Q: What does HSE06 give for Ce2BiON (I-4m2)?
A: The calculated E_g is 0.00 eV.

Task: estimate the HSE06 result for Ta5NbSi2 (P-4m2).
Answer: calculated E_g 0.00 eV

Q: What does HSE06 give for Bi2(SO4)3 (R-3c)?
A: The calculated E_g is 5.38 eV.

Q: What does r²SCAN give for tetragonal Zr2Si2AsTe (P4/nmm)?
A: The calculated E_g is 0.00 eV.

Q: What does HSE06 give for monoclinic BaSr2CaTe4 (P2/m)?
A: The calculated E_g is 2.38 eV.

Q: What does PBEsol give for InGaB2As4 (P1) (remark: doubtful: the gap is so narrow that the bands may be crossed or inverted)?
A: The calculated E_g is 0.14 eV.

Task: estimate the HSE06 result for HfZrAuAg (P4mm).
Answer: calculated E_g 0.00 eV

Q: What does r²SCAN+U+rVV10 give for triclinic TiBr3 (P-1)?
A: The calculated E_g is 1.55 eV.

Task: estimate the r²SCAN result for hexagonal Y3PdGa3Si2 (P-62m).
Answer: calculated E_g 0.00 eV

Task: estimate the HSE06 result for chalcopyrite CuAlS2 (I-42d) ((001) plane strained biaxially by +1%).
Answer: calculated E_g 3.16 eV
As measured, unstrained CuAlS2 (I-42d) has a band gap of 3.5 eV (optical absorption and thermoreflectance).

Q: What does HISS give for monoclinic Ta4ReTe10 (Cm)?
A: The calculated E_g is 0.00 eV.

Task: estimate the HSE06 result for tetragonal Ra2InO3Br (P4/nmm).
Answer: calculated E_g 2.85 eV

Q: What does HSE06 give for Pd2AgAu (P4/mmm)?
A: The calculated E_g is 0.00 eV.

Task: estimate the HSE06 result for tetragonal La4SnSe3 (I4/mmm).
Answer: calculated E_g 0.00 eV

Task: estimate the SCAN result for NiAs-type PdTe.
Answer: calculated E_g 0.00 eV
Experiment gives it a band gap of 0 eV (a metal, no gap).

Q: What does HSE06 give for trigonal SrHfV2O8 (P-3m1)?
A: The calculated E_g is 4.79 eV.

Task: estimate the HSE06 result for monoclinic Rb3Ca2NpO6 (C2/m).
Answer: calculated E_g 3.06 eV

Task: estimate the HSE06 result for orthorhombic Sb2O5 (Fdd2).
Answer: calculated E_g 2.74 eV
When Sb2O5 (phase not stated) is measured, the band gap is 3.0 eV (anodic passive film on the metal).

Q: What does TM give for rhombohedral BeCd6SeTe6 (R3m)?
A: The calculated E_g is 0.79 eV.

Q: What does r²SCAN give for orthorhombic V12FePt3 (Pmmm)?
A: The calculated E_g is 0.00 eV.

Q: What does HISS give for rhombohedral TiTaCo3Ag (R3m) (in the TiTaCo3Cu lattice)?
A: The calculated E_g is 0.00 eV.

Task: estimate the r²SCAN+rVV10 result for Ti2GaN (R-3m) (at 20 GPa).
Answer: calculated E_g 0.00 eV

Task: estimate the HSE06 result for Rb4OCl2 (I-42d).
Answer: calculated E_g 2.97 eV

Q: What does HSE06 give for trigonal ordered Ge0.25Si0.75 (P3m1) ((0001) plane strained biaxially by +2.4%)?
A: The calculated E_g is 0.93 eV.